With r2SCAN, we obtain for orthorhombic Sc₄BCl₆ (Pbam) a reflection dip wavelength λ_dip of 480 nm and a reflectivity at the dip wavelength of 9 %.
With the study of adsorption in HSE06 (starting from r2SCAN+rVV10's structures), we obtain for the (110) surface of ZnBeTe2 (I-42d) (slab: large) a ΔE_ads(N₂) at the HSE06 level of -0.15 eV, a ΔE_ads(H₂O) at the HSE06 level of -1.01 eV and an E_ads(N₂) − E_ads(H₂O) (HSE06) of 0.85 eV.
With r2SCAN with spin–orbit coupling, we obtain for holes in triclinic Ca(PF₆)F (P1̄) (remark: The holes are so heavy that they may hop rather than move in bands, which the calculation assumes) a 900 K Seebeck coefficient when doped to 1e+18 carriers per cubic centimeter of 888 uV/K, a 900 K Seebeck coefficient when doped to 1e+19 carriers per cubic centimeter of 689 uV/K, a 900 K Seebeck coefficient when doped to 1e+20 carriers per cubic centimeter of 491 uV/K and a 900 K Seebeck coefficient when doped to 1e+21 carriers per cubic centimeter of 291 uV/K.
With r2SCAN+U, we obtain for triclinic Mg₂InMoO₆ (P1) an elastic constant C45 of 1.5 GPa, an elastic constant C46 of -1.6 GPa and an elastic constant C56 of 7.4 GPa.
Calculations on rhombohedral In₂Al₅P₃As₄ (R3m) (-4.5% [0001] uniaxial strain) with LDA yield an E_strained − E_unstrained of 18.93 meV atom⁻¹ and an axial stress under uniaxial loading (tensile positive) of -5.838 GPa.
With HSE06, we obtain for trigonal Mg₂Al₂Te₅ (P3̄m1) a calculated E_g^dir of 1.52 eV, a calculated band gap with SOC of 1.15 eV and a calculated E_g^dir (with SOC) of 1.24 eV.
With r2SCAN, we obtain for orthorhombic Ni₅AlSi₂ (Pbam) an unscreened Drude plasma energy of 3.99 eV, a minimum Drude plasma frequency over polarization directions of 3.59 eV, a lowest-energy plasmon of 19.87 eV, a plasmonic quality factor −ε_1/ε_2 at 633 nm of 0.28, a solar absorptance α_s (opaque) of 40 % and a visible transmittance T_vis at a film thickness of 10 nm of 30 %.
Calculations on orthorhombic La₃Ga₂Al₃ (Cmcm) with r2SCAN yield a DOS at E_F of 0.60 per eV per atom.
Calculations on tetragonal Pd₁₅Cu₄Au (P4/mmm) with r2SCAN yield a formation energy of -0.06 eV/atom.
With DD-r2SCANH, we obtain for tetragonal zinc titanium nitride (ZnTiN₂) (I4̄2d) (lattice parameters set to ZnHfN₂ values) a calculated band gap of 2.77 eV.
With a hybrid's calculation of manganese's light (HSE06 ΔSCF on r2SCAN+U's structure, scaled to measurement), we obtain for RbZnPO4 (P21) an emission energy E_em of Mn²⁺ of 2.36 eV.
With r2SCAN, we obtain for tetragonal Ba₄Hf₃O₁₀ (I4/mmm) an a-axis CTE at 300 K of 6.2 ×10⁻⁶ K⁻¹, a coefficient of linear thermal expansion (CLTE) parallel to b at 300 K of 6.2 ×10⁻⁶ K⁻¹ and a c-axis CTE at 300 K of 9.5 ×10⁻⁶ K⁻¹.
Calculations on ScGa on Si(110) with r2SCAN yield an interface energy of -0.56 J/m².
With the study of adsorption in HSE06 (starting from r2SCAN+rVV10's structures), we obtain for the (001) face of tetragonal BaSrBe₄N₄ (I4/mcm) a ΔE_ads(H₂O) at the HSE06 level of -0.73 eV.
Calculations on P6̄2m TaN(101̄1)/Pnma BaCO₃(101) with r2SCAN+rVV10 with HSE06 band edges (remark: this method failed a lab check: a barrier's change between two metals on one substrate) yield a Schottky barrier to the conduction band of 1.54 eV and a Schottky barrier to the valence band of 4.73 eV.
Calculations on triclinic Zr₂CoNi (P1̄) with r2SCAN yield an elastic constant C24 of 5.6 GPa, an elastic constant C25 of 2.3 GPa, an elastic constant C26 of 0.6 GPa, an elastic constant C34 of -10.5 GPa, an elastic constant C35 of -0.4 GPa and an elastic constant C36 of 0.6 GPa.
With r2SCAN, we obtain for monoclinic CuNpO₄ (P2₁/c) a total magnetic moment per atom of 0.00 μB/atom.
Calculations on cubic VCu₃ (Pm3̄m) with r2SCAN yield a lowest optical-branch frequency at the BZ center (negative for an imaginary mode) of 164.4 cm^-1.
With r2SCAN, we obtain for Sr2Cu3AuSb4 (P-4m2) a density of 7.51 g/cc.
With r2SCAN, we obtain for rhombohedral Cd₂Hg₂SeTe₃ (R3m) a cell parameter a of 4.580 Å, a unit-cell edge length c of 44.68 Å, a density of 6.675 g/cc and an average nearest-neighbor distance of 2.772 Å.
Calculations on Ba2Rh3O9 (I23) with r2SCAN yield an average Bader volume per Ba atom of 24.8 Å^3, an average Bader volume per Rh atom of 10.4 Å^3 and an average Bader volume per O atom of 13.1 Å^3.
With r2SCAN, we obtain for hexagonal GeNb₃O₆ (P6₃/mcm) a total magnetic moment per atom of 0.00 μB/atom.
Calculations on tetragonal CaY₄Cu₄Zn (P4/m) with r2SCAN yield a bulk modulus B of 64 GPa.
Calculations on the (100) surface of Rh2PdGa4 (P4/mmm) (another cut) with r2SCAN+rVV10 yield a surface energy of 1.30 J/m².